Calculated properties

tetragonal TlS [I4/mcm]
functional: r2SCAN+rVV10
a-axis length: 7.761 Å
lattice parameter c: 6.855 Å
experiment: a = 7.79, c = 6.79 Å (tetragonal)

LiAgS [Cmme]
functional: hybrid DFT (HSE06)
a-axis length: 6.012 Å
b-axis lattice constant: 6.459 Å
lattice parameter c: 5.972 Å
density: 4.207 g/cc
average nearest-neighbor distance: 2.421 Å

HfSSe [P3m1]
functional: r2SCAN+D3(BJ)
a-axis length: 3.690 Å
lattice parameter c: 18.13 Å
density: 6.743 g/cc
average nearest-neighbor distance: 2.597 Å
shortest S nearest-neighbour distance: 2.541 Å
longest S–X distance (X = first-shell neighbor): 2.554 Å

InGa2Al3Sb6 [Cm]
functional: DFT (r2SCAN)
a-axis length: 14.58 Å
b-axis lattice constant: 4.402 Å
lattice parameter c: 12.45 Å

In3GaTe4, ultrathin sheet
functional: DFT (r2SCAN)
a-axis length: 4.270 Å
b-axis lattice constant: 7.405 Å
average nearest-neighbor distance: 2.736 Å
thickness t measured between outermost atomic centres: 5.532 Å
shortest Ga nearest-neighbour distance: 2.636 Å
longest Ga–X distance (X = first-shell neighbor): 2.722 Å

Sc4SeS3 [Cmmm], Cl incorporated on the S sublattice (Cl_{S}) (site 1 of 2), substituted fraction x = 1/12
functional: DFT (r2SCAN)
a-axis length: 7.462 Å
b-axis lattice constant: 10.56 Å
lattice parameter c: 3.735 Å
doped-site bond distance d_avg, averaged over the 6 nearest neighbours: 2.608 Å
ΔV/V (per-atom volumes): 0.086 %

RbBiS2 [R-3m]
functional: DFT (PBEsol)
a-axis length: 4.120 Å
lattice parameter c: 22.88 Å
density: 5.311 g/cc
average nearest-neighbor distance: 2.951 Å

In4AlSb3P2 [Cm], under biaxial strain of +0.5% in the (001) plane
functional: DFT (r2SCAN)
a-axis length: 22.83 Å
b-axis lattice constant: 4.423 Å
lattice parameter c: 6.177 Å
density: 5.048 g/cc
average nearest-neighbor distance: 2.586 Å
shortest Al nearest-neighbour distance: 2.373 Å

LiBaF3 [Pm-3m]
functional: DFT (PBEsol)
a-axis length: 3.959 Å
experiment: a = 3.996 Å (inverse cubic perovskite, X-ray powder diffraction)

Cs2CuCl4 [Pnma]
functional: AM05
a-axis length: 9.986 Å
b-axis lattice constant: 7.735 Å
lattice parameter c: 12.423 Å
experiment: a = 9.76, b = 7.609, c = 12.397 Å (diffraction, on the paper's own axes)

BaPd6Si4 [P-6m2], As incorporated on the Si sublattice (As_{Si}) (8-fold site), substituted fraction x = 1/12
functional: DFT (r2SCAN)
a-axis length: 7.117 Å
lattice parameter c: 4.090 Å
doped-site bond distance d_avg, averaged over the 8 nearest neighbours: 2.689 Å
ΔV/V (per-atom volumes): 0.699 %

BaMgBiF [P4/nmm], Fe incorporated on the Mg sublattice (Fe_{Mg}), substituted fraction x = 1/8
functional: DFT (r2SCAN)
a-axis length: 4.657 Å
lattice parameter c: 9.840 Å
doped-site bond distance d_avg, averaged over the 8 nearest neighbours: 3.064 Å
ΔV/V (per-atom volumes): -0.909 %